{"formula": "C8H5 (P21/c, Z = 4, 100 K, diffraction)", "source": "experimental", "cell volume V [Å³]": 553.1}
{"formula": "Sr2IrO4 (tetragonal layered perovskite, I41/acd, Z = 8, 4 K, diffraction)", "source": "experimental", "cell volume V [Å³]": 776.8}
{"formula": "PrCd3 (D0_3 (BiF3 type), Fm-3m, 16 atoms per cell)", "source": "experimental", "cell volume V [Å³]": 373.2}
{"formula": "Cs2NaYCl6 (Fm-3m, 40 atoms per cell, diffraction)", "source": "experimental", "cell volume V [Å³]": 1239}
{"formula": "K2CO3 (P21/c, Z = 4, diffraction)", "source": "experimental", "cell volume V [Å³]": 377}
{"formula": "SiO2 (stishovite, P42/mnm, 6 atoms per cell, 298 K)", "source": "experimental", "cell volume V [Å³]": 46.48}
{"formula": "FeCr2O4 (chromite, Fd-3m, 56 atoms per cell)", "source": "experimental", "cell volume V [Å³]": 588.3}
{"formula": "Dy2O3 (I213, 80 atoms per cell, diffraction)", "source": "experimental", "cell volume V [Å³]": 1201}